With DFT (r2SCAN), we obtain for tetragonal GdBiTe (P4/nmm) a maximum atomic magnetic moment μ_max of 7.09 μB, a magnetic polarization J of 0.00 T, a spin polarization ratio at the Fermi energy (absolute value) of 0.0 % and an energy gain of the FM state over the most stable alternative spin configuration of -7 meV per magnetic atom.
Calculations on triclinic Na₂RuVO₆ (P1) with r²SCAN+U yield a maximum atomic magnetic moment μ_max of 1.20 μB, a magnetic polarization J of 0.00 T and an energy gain of the FM state over the most stable alternative spin configuration of -92 meV per magnetic atom.
Calculations on Be3CoO4 (I-42m) with r²SCAN+U yield a maximum atomic magnetic moment μ_max of 2.42 μB, a magnetic polarization J of 0.00 T and an energy gain of the FM state over the most stable alternative spin configuration of -4 meV per magnetic atom.
With DFT (PBE), we obtain for trigonal Cu₃FeS₄ (P3m1) a maximum atomic magnetic moment μ_max of 2.89 μB, a magnetic polarization J of 0.00 T, a spin polarization ratio at the Fermi energy (absolute value) of 0.0 % and an energy gain of the FM state over the most stable alternative spin configuration of -183 meV per magnetic atom.
With DFT (r2SCAN), we obtain for rhombohedral Mn₇TeO₁₂ (R3̄) (remark: the magnetic order is undecided) a maximum atomic magnetic moment μ_max of 3.88 μB, a magnetic polarization J of 1.31 T, a spin polarization ratio at the Fermi energy (absolute value) of 100 % and an energy gain of the FM state over the most stable alternative spin configuration of -7 meV per magnetic atom.
Calculations on orthorhombic Co₃V₂O₈ with r²SCAN+U+rVV10 yield a maximum atomic magnetic moment μ_max of 2.58 μB, a magnetic polarization J of 0.74 T and an energy gain of the FM state over the most stable alternative spin configuration of 2 meV per magnetic atom.
With DFT (r2SCAN), we obtain for rhombohedral Pb₆Cr₂O₉ (R32) a maximum atomic magnetic moment μ_max of 2.16 μB, a magnetic polarization J of 0.00 T and an energy gain of the FM state over the most stable alternative spin configuration of -317 meV per magnetic atom.
Calculations on tetragonal LuCo₂B₂C (I4/mmm) with DFT (r2SCAN) yield a maximum atomic magnetic moment μ_max of 0.95 μB, a magnetic polarization J of 0.00 T, a spin polarization ratio at the Fermi energy (absolute value) of 0.0 % and an energy gain of the FM state over the most stable alternative spin configuration of -29 meV per magnetic atom.
Calculations on Ni3Mo2O8(SeO3) (P-1) with r²SCAN+U yield a maximum atomic magnetic moment μ_max of 1.69 μB, a magnetic polarization J of 0.00 T and an energy gain of the FM state over the most stable alternative spin configuration of -1 meV per magnetic atom.
With r²SCAN+rVV10, we obtain for orthorhombic CuFe₂VS₄ (Fmm2) a maximum atomic magnetic moment μ_max of 2.84 μB, a magnetic polarization J of 0.00 T and an energy gain of the FM state over the most stable alternative spin configuration of -55 meV per magnetic atom.
With DFT (PBE), we obtain for LaCo2Ge2 (I4/mmm) a maximum atomic magnetic moment μ_max of 0.45 μB, a magnetic polarization J of 0.00 T, a spin polarization ratio at the Fermi energy (absolute value) of 0.0 % and an energy gain of the FM state over the most stable alternative spin configuration of -1 meV per magnetic atom.
Calculations on monoclinic NaLiGd₂O₄ (P2/c) with DFT (r2SCAN) yield a maximum atomic magnetic moment μ_max of 6.85 μB, a magnetic polarization J of 0.00 T and an energy gain of the FM state over the most stable alternative spin configuration of -6 meV per magnetic atom.
With r²SCAN+U, we obtain for rhombohedral RhMoF₆ (R3̄) (remark: the magnetic order is undecided) a maximum atomic magnetic moment μ_max of 1.74 μB, a magnetic polarization J of 0.34 T and an energy gain of the FM state over the most stable alternative spin configuration of 0.0 meV per magnetic atom.
Calculations on FeF2 (P2/m) with r²SCAN+U+rVV10 yield a maximum atomic magnetic moment μ_max of 3.46 μB and an energy gain of the FM state over the most stable alternative spin configuration of -15.5 meV per magnetic atom. Measurements on FeF2 (P42/mnm) find an ordered moment of 4 μB (for Fe, 23 K).
With DFT (r2SCAN), we obtain for tetragonal NiFeSe₂ (P4/nmm) a maximum atomic magnetic moment μ_max of 3.04 μB, a magnetic polarization J of 0.00 T, a spin polarization ratio at the Fermi energy (absolute value) of 0.0 % and an energy gain of the FM state over the most stable alternative spin configuration of -168.3 meV per magnetic atom.
Calculations on BaCoS2 (Pmmn) with DFT (r2SCAN) yield a maximum atomic magnetic moment μ_max of 2.14 μB, a magnetic polarization J of 0.00 T and an energy gain of the FM state over the most stable alternative spin configuration of -107 meV per magnetic atom. Experimentally, BaCoS2 (P4/nmm) has an ordered moment of 3 μB (for Co, roughly, by neutron diffraction, on a powder).
Calculations on trigonal LiMnCrF₆ (P3̄1c) with DFT (r2SCAN) yield a maximum atomic magnetic moment μ_max of 4.26 μB, a magnetic polarization J of 0.23 T and an energy gain of the FM state over the most stable alternative spin configuration of -7 meV per magnetic atom. Measurements on LiMnCrF6 (phase not stated) find a saturation moment per atom of 0.456 μB (4.2 K).
With r²SCAN+rVV10, we obtain for orthorhombic PuOF₂ (Cmc2₁) a maximum atomic magnetic moment μ_max of 3.53 μB and a magnetic polarization J of 0.00 T.
With DFT (r2SCAN), we obtain for MnN2 (C222) a maximum atomic magnetic moment μ_max of 3.47 μB, a magnetic polarization J of 0.00 T and an energy gain of the FM state over the most stable alternative spin configuration of -414 meV per magnetic atom.
With r²SCAN+U, we obtain for rhombohedral VMo₃O₆ (R32) a maximum atomic magnetic moment μ_max of 1.71 μB, a magnetic polarization J of 0.00 T and an energy gain of the FM state over the most stable alternative spin configuration of -159 meV per magnetic atom.
Calculations on monoclinic Mn₂O₃(OH) (Pm) with r²SCAN+U (remark: the magnetic order is undecided) yield a maximum atomic magnetic moment μ_max of 3.28 μB, a magnetic polarization J of 0.00 T and an energy gain of the FM state over the most stable alternative spin configuration of -17 meV per magnetic atom.
With r²SCAN+U, we obtain for orthorhombic Co₃O₄ (I222) a maximum atomic magnetic moment μ_max of 2.72 μB and a magnetic polarization J of 0.00 T. As measured, Co3O4 (normal spinel, Fd-3m) has an ordered moment of 3.02 μB (for Co).
Calculations on hexagonal Ba₅PtAs₃ (P6₃/mcm) with DFT (r2SCAN) yield a maximum atomic magnetic moment μ_max of 0.14 μB, a magnetic polarization J of 0.02 T, a spin polarization ratio at the Fermi energy (absolute value) of 62 % and an energy gain of the FM state over the most stable alternative spin configuration of 4 meV per magnetic atom.
With DFT (r2SCAN), we obtain for hexagonal LiNi₃ (P6₃/mmc) a maximum atomic magnetic moment μ_max of 0.68 μB, a magnetic polarization J of 0.50 T, a spin polarization ratio at the Fermi energy (absolute value) of 49 % and an energy gain of the FM state over the most stable alternative spin configuration of 39.6 meV per magnetic atom.
Calculations on tetragonal SrCo₂BeSi (P4/nmm) with DFT (r2SCAN) yield a maximum atomic magnetic moment μ_max of 1.31 μB, a magnetic polarization J of 0.00 T, a spin polarization ratio at the Fermi energy (absolute value) of 0.0 % and an energy gain of the FM state over the most stable alternative spin configuration of -29.4 meV per magnetic atom.
Calculations on tetragonal Li₉Mn₂P₄Cl (I4/m) with r²SCAN+rVV10 yield a maximum atomic magnetic moment μ_max of 3.98 μB, a magnetic polarization J of 0.00 T and an energy gain of the FM state over the most stable alternative spin configuration of -272.8 meV per magnetic atom.
Calculations on tetragonal LuCo₄B₄ (P4₂/n) with DFT (r2SCAN) (remark: the magnetic order is undecided) yield a maximum atomic magnetic moment μ_max of 0.27 μB, a magnetic polarization J of 0.00 T, a spin polarization ratio at the Fermi energy (absolute value) of 0.0 % and an energy gain of the FM state over the most stable alternative spin configuration of -1 meV per magnetic atom.
Calculations on orthorhombic GdFeO₃ with DFT (PBE) yield a maximum atomic magnetic moment μ_max of 6.79 μB, a magnetic polarization J of 0.00 T and an energy gain of the FM state over the most stable alternative spin configuration of -92 meV per magnetic atom. Experimentally, it has a saturation magnetisation of 0.00942 T (orthoferrite (perovskite), 298 K, weak net moment of canted antiferromagnet).
With r²SCAN+rVV10, we obtain for monoclinic Nb₅As₂I₈ (C2/m) (remark: the magnetic order is undecided) a maximum atomic magnetic moment μ_max of 0.43 μB, a magnetic polarization J of 0.02 T, a spin polarization ratio at the Fermi energy (absolute value) of 65 % and an energy gain of the FM state over the most stable alternative spin configuration of 0.6 meV per magnetic atom.
With r²SCAN+U, we obtain for rhombohedral Mn₂HfMoO₆ (R3) a maximum atomic magnetic moment μ_max of 4.17 μB, a magnetic polarization J of 0.20 T and an energy gain of the FM state over the most stable alternative spin configuration of -47 meV per magnetic atom.
With r²SCAN+U+rVV10, we obtain for monoclinic LiMnRuBr₆ (C2) a maximum atomic magnetic moment μ_max of 4.53 μB, a magnetic polarization J of 0.00 T and an energy gain of the FM state over the most stable alternative spin configuration of -45 meV per magnetic atom.
With DFT (r2SCAN), we obtain for hexagonal NbFeB (P6̄2m) a maximum atomic magnetic moment μ_max of 1.82 μB, a magnetic polarization J of 0.13 T, a spin polarization ratio at the Fermi energy (absolute value) of 28 % and an energy gain of the FM state over the most stable alternative spin configuration of -128 meV per magnetic atom.